Simulation summary

brannerite-type O₆V₂Zn; DFT-r2SCAN; ε(0) 19.0; vs experiment: static permittivity = 14.6 (polycrystal, microwave dielectric measurement)
orthorhombic FeLi₃N₂ (Ibam); r2SCAN and HSE06; ε(0) 10.6
rhombohedral Ni₃O₇Zn (R-3); r2SCAN+U; ε(0) 12.0
BiNbO4 (Pnna); DFT-r2SCAN; ε(0) 66.3; vs experiment: static permittivity = 41.5 (ceramic, microwave, with 0.4 wt% B2O3 sintering aid, sintered 960 C)